Simulation summary

Au₄Ag₄Pd₃ (space group Immm) by DFT-r2SCAN => spectral reflectance R(λ) at 450 nm 50 %, spectral reflectance R(λ) at 550 nm 58 %, spectral reflectance R(λ) at 633 nm 63 %, spectral reflectance R(λ) at 650 nm 64 %
bcc W(110)/cubic Gd₂O₃(110) interface by r²SCAN+rVV10 => minimum interfacial distance 1.85 Å, interfacial dipole shift 2.93 eV
Ta₂CTe₂ (space group P-3m1) by r²SCAN+rVV10 => g(EF) 0.17 per eV per atom
HfKSe₂F (space group P2₁/m) by r²SCAN+rVV10 => principal component of the electric field gradient at the potassium site 1.07 ×10²¹ V/m², asymmetry parameter of the electric field gradient at K 0.39, magnitude of the K quadrupole coupling constant 1.56 MHz, K NQR frequency ν_NQR (highest line) 0.799 MHz, principal component of the electric field gradient at the hafnium site -14.7 ×10²¹ V/m², asymmetry parameter of the electric field gradient at Hf 0.06
Zn(0001) deposited on TaSi₂(10−11) (C40 structure) by r²SCAN+rVV10 => reversible work per unit area to separate the interface into two free surfaces 2.06 J m-2, Wad (capped at 2γ_metal) 1.15 J m-2, equilibrium wetting angle θeq 0 deg, interfacial spacing d 1.47 Å
ZnInAlSe4 (space group I-4), electrons by HSE06+SOC => max. power factor/τ (T = 300 K) 2.3 ×10¹⁰ W/(m K² s), max. power factor/τ (T = 600 K) 8.9 ×10¹⁰ W/(m K² s), max. power factor/τ (T = 900 K) 19 ×10¹⁰ W/(m K² s)
CoTiGeSi (space group Pmn2₁) by optPBE-vdW => average volume per atom 13.9 Å³ per atom
LaAg2Au2 (space group I4/mmm) by DFT-r2SCAN => resistivity × MFP, worst axis 20.0 ×10⁻¹⁶ Ω m²
KAg2MoCl8 (space group P-1) by r²SCAN+U+rVV10 => current spin polarisation P 96 %
Au₅Pd₆Ta (space group Cmmm) by DFT-r2SCAN => g(EF) 0.28 per eV per atom
Np₂MnTl₂Se₆ (space group C2/m) by r²SCAN+rVV10 => distance to the convex hull 52 meV/atom, cohesive energy Ec 4.26 eV/atom, mass density 7.16 g/cc, ΔEf with SOC -1.117 eV/atom
ScNaCl₄ (space group Pbcn) by r²SCAN+rVV10 shifted to the HSE06 gap => refractive index extrapolated to infinite wavelength 1.75, clamped-ion dielectric permittivity ε(∞) 3.06, refractive index n (λ = 589 nm) 1.78, double refraction at long wavelengths 0.015, birefringence Δn at 589 nm 0.016, Abbe number Vd 32
Ca₃SiN₃F (space group C2/c), p-type carriers by HSE06+SOC => thermopower at 300 K for a doping level of 1e+18 cm⁻³ 685 μV/K, thermopower at 300 K for a doping level of 1e+19 cm⁻³ 487 μV/K, thermopower at 300 K for a doping level of 1e+20 cm⁻³ 294 μV/K, thermopower at 300 K for a doping level of 1e+21 cm⁻³ 126 μV/K
C₁₃H₉BrOS (space group P2₁) by r²SCAN+rVV10 => principal component of the electric field gradient at the oxygen site -16.8 ×10²¹ V/m², asymmetry parameter of the electric field gradient at O 0.06, magnitude of the O quadrupole coupling constant 10.4 MHz, O NQR frequency ν_NQR (highest line) 3.12 MHz, principal component of the electric field gradient at the sulfur site 15.5 ×10²¹ V/m², asymmetry parameter of the electric field gradient at S 0.31
NiCu₄Se₄ (space group I-42m) by DFT-r2SCAN => Drude plasma energy ħΩ_p 1.87 eV, root-mean-square Fermi velocity 2.07 ×10⁵ m/s, bulk resistivity × electron mean free path 31.8 ×10⁻¹⁶ Ω m², minimum plasma frequency 1.77 eV, ħω_p (max) 1.92 eV, product of bulk resistivity and mean free path (ρ0λ) along the optimal axis 30.3 ×10⁻¹⁶ Ω m²
CoMgBr₄ (space group C2/m) by r²SCAN+U+rVV10 => total magnetic moment per atom 0.00 μB per atom
NbTi₄Te₈ (space group C2/m) by r²SCAN+rVV10 => size of the spin moment per niobium atom with spin-orbit interaction included 0.93 μ_B, spin contribution to the total magnetic moment with SOC 2.96 μB per formula unit
uraninite (urania) by r²SCAN0 => m_spin(U) 1.72 μ_B [measured: ordered moment = 1.78 μB (fluorite, single crystal, for U, 5 K, neutron diffraction)]
AlGa₅Ru₆ (space group Cmmm) by DFT-r2SCAN => Ru 4d PDOS per atom integrated over occupied states 7.5, occupied Ru 4d band centre relative to EF -2.09 eV, Ga 4s PDOS per atom integrated over occupied states 0.9, occupied Ga 4s band centre relative to EF -7.51 eV, Ga 4p PDOS per atom integrated over occupied states 2.0, occupied Ga 4p band centre relative to EF -3.96 eV
PbSrGeO₄ (space group P2₁2₁2₁) by DFT-r2SCAN (remark: signs depend on the cell's orientation) => e14 0.24 C/m2, e25 0.11 C/m2, e36 0.37 C/m2
SnKCsO₃ (space group C2/c) by DFT-r2SCAN => ⟨V_Bader⟩(Cs) 34.2 Å3, ⟨V_Bader⟩(K) 18.8 Å3, ⟨V_Bader⟩(Sn) 12.4 Å3, ⟨V_Bader⟩(O) 17.3 Å3
CdMg₂As₂ (space group I4₁/acd) by DFT-HSE06 => calculated band gap 1.33 eV
trigonal Ta₂C(0001)/tetragonal AgInS₂(110) Schottky contact by r²SCAN+rVV10 with HSE06 band edges (remark: this method failed a lab check: a barrier's change between two metals on one substrate) => Schottky barrier height for electrons -0.12 eV, Schottky barrier height for holes 1.57 eV
AlN₂H₆Br₃ (space group C2/m) by r²SCAN+rVV10 => formation energy from the elements -0.80 eV/atom
C₁₀H₁₄CdN₈O₂ (space group P-1) by r²SCAN+rVV10 => average volume per atom 10.0 Å³ per atom [measured: volume = 11.07 Å³/atom (293 K, diffraction)]
N₂S₄O₂ (space group P-1) by r²SCAN+rVV10 => minimum sulfur–oxygen bond distance d_min 1.47 Å, minimum nitrogen–sulfur bond distance d_min 1.54 Å
Ti2NiB3 (space group Pmmm), (112) surface, no spin by DFT-r2SCAN => surface energy 2.96 J m-2
Pt₂PdSc (space group P4/mmm) by PBEsol+SOC => high-energy cut-off of the phonon spectrum 32 meV
Fe₃CaSi₂ (space group P6/mmm) by DFT-r2SCAN => principal component of the electric field gradient at the silicon site -4.72 ×10²¹ V/m², asymmetry parameter of the electric field gradient at Si 0.00
(100) rutile germania surface (space group P4₂/mnm), O-terminated, with Ge beneath, from the bulk band edges by DFT-r2SCAN => valence band maximum below the vacuum level 8.63 eV
VInO₃ (space group Pm-3m), double counting: following, bands: pbesol, kelvin: 600 by PBEsol+DMFT at 600 K => DMFT magnetic-ion character of the band-edge states (lesser of the two edge values, 0 if there is no gap or a broad band defines it) 0.00 %
PdRhNiTa (space group Pmmm) by DFT-r2SCAN => resistivity × MFP, worst axis 40.0 ×10⁻¹⁶ Ω m²